CaPdPtGa2 (P4/nmm, no. 129) by r²SCAN -> shear modulus 17.1 GPa, Young's modulus 48.5 GPa, Poisson ratio 0.42, density 8.54 g/cm³, hydrostatic bulk modulus 92.0 GPa, universal anisotropy index 3.0
Mg2AlSbO6 (R3, no. 146) by r²SCAN -> shear modulus 115 GPa, Young's modulus 288 GPa, Poisson ratio 0.25, density 4.87 g/cm³, hydrostatic bulk modulus 194 GPa, universal anisotropy index 0.11
MgPd4Au3 (I4/mmm, no. 139) by r²SCAN -> shear modulus 46.2 GPa, Young's modulus 126 GPa, Poisson ratio 0.36, density 13.5 g/cm³, hydrostatic bulk modulus 154 GPa, universal anisotropy index 1.3
Sr2Pd4Zn3Al (P-4m2, no. 115) by r²SCAN -> shear modulus 22.9 GPa, Young's modulus 62.9 GPa, Poisson ratio 0.37, density 6.96 g/cm³, hydrostatic bulk modulus 81.8 GPa, universal anisotropy index 0.45
(NO)(AsF6) (Pa-3, no. 205) by r2SCAN+rVV10 -> shear modulus 13 GPa, Young's modulus 33 GPa
LaIr2As2 (P4/nmm) by r²SCAN -> shear modulus 66.3 GPa, Young's modulus 175 GPa, Poisson ratio 0.32, density 12 g/cm³, hydrostatic bulk modulus 164 GPa, universal anisotropy index 0.09
MnRh6Pd (P4/mmm, no. 123) by r²SCAN -> shear modulus 116 GPa, Young's modulus 299 GPa, Poisson ratio 0.29, density 11.7 g/cm³, hydrostatic bulk modulus 234 GPa, universal anisotropy index 0.51
BaAg2Ga2 (I4/mmm, no. 139) by r²SCAN -> shear modulus 21.1 GPa, Young's modulus 56.3 GPa, Poisson ratio 0.33, density 6.98 g/cm³, hydrostatic bulk modulus 56.1 GPa, universal anisotropy index 0.98
SnS6 (P-1, no. 2) by r2SCAN+rVV10 -> shear modulus 12 GPa, Young's modulus 29 GPa
TaZn2Ga (P4/mmm, no. 123) by r²SCAN -> shear modulus 90.4 GPa, Young's modulus 225 GPa, Poisson ratio 0.25, density 10.7 g/cm³, hydrostatic bulk modulus 148 GPa, universal anisotropy index 0.02
SrAg2ZnAl (Imm2, no. 44) by r²SCAN -> shear modulus 16.5 GPa, Young's modulus 45.4 GPa, Poisson ratio 0.37, density 5.99 g/cm³, hydrostatic bulk modulus 59.5 GPa, universal anisotropy index 0.65
MnTaVO6 (P-31c) by r2SCAN+U -> shear modulus 66.1 GPa, Young's modulus 170 GPa, Poisson ratio 0.29, density 6.34 g/cm³, hydrostatic bulk modulus 120 GPa, universal anisotropy index 0.74
SrAg4Zn (P-6m2) by r²SCAN -> shear modulus 24.9 GPa, Young's modulus 66.7 GPa, Poisson ratio 0.34, density 7.67 g/cm³, hydrostatic bulk modulus 68.6 GPa, universal anisotropy index 0.09
C15H9N3O2 (P-1, no. 2) by r2SCAN+rVV10 -> shear modulus 6.4 GPa, Young's modulus 16.7 GPa, Poisson ratio 0.30, density 1.59 g/cm³, hydrostatic bulk modulus 13.4 GPa, universal anisotropy index 2.8
CaSnF6 (R-3, no. 148) by r2SCAN+rVV10 -> shear modulus 16 GPa, Young's modulus 37 GPa
Fe4Co (I4/m, no. 87) by r²SCAN -> shear modulus 87 GPa, Young's modulus 225 GPa
Bi3Se2S2 (C2/m, no. 12) by r2SCAN+rVV10 -> shear modulus 7.9 GPa, Young's modulus 22.0 GPa, Poisson ratio 0.40, density 6.87 g/cm³, hydrostatic bulk modulus 31.5 GPa, universal anisotropy index 2.3
Os3Sn7 (Im-3m, no. 229) by r²SCAN -> shear modulus 37.4 GPa, Young's modulus 103 GPa, Poisson ratio 0.37, density 11.1 g/cm³, hydrostatic bulk modulus 133 GPa, universal anisotropy index 1.3
spinel AgIn5S8 by r²SCAN -> shear modulus 22 GPa, Young's modulus 60.6 GPa
Co7Ni5 (Pmm2, no. 25) by r²SCAN -> shear modulus 92 GPa, Young's modulus 242 GPa
PtSiS (Pca21) by r2SCAN+rVV10 -> shear modulus 93 GPa, Young's modulus 233 GPa
zircon-type YbVO4 by r²SCAN -> shear modulus 53.9 GPa, Young's modulus 144 GPa, Poisson ratio 0.34, density 6.20 g/cm³, hydrostatic bulk modulus 144 GPa, universal anisotropy index 2.6; vs expt.: bulk modulus 141 GPa (powder, high-pressure X-ray diffraction in methanol-ethanol)
Sc2MgIn3 (Cmmm, no. 65) by r²SCAN -> shear modulus 38.3 GPa, Young's modulus 96.2 GPa, Poisson ratio 0.26, density 5.71 g/cm³, hydrostatic bulk modulus 65.5 GPa, universal anisotropy index 0.67
Sr3In2 (C2/c, no. 15) by r²SCAN -> shear modulus 13.3 GPa, Young's modulus 34.2 GPa, Poisson ratio 0.28, density 4.42 g/cm³, hydrostatic bulk modulus 25.8 GPa, universal anisotropy index 1.9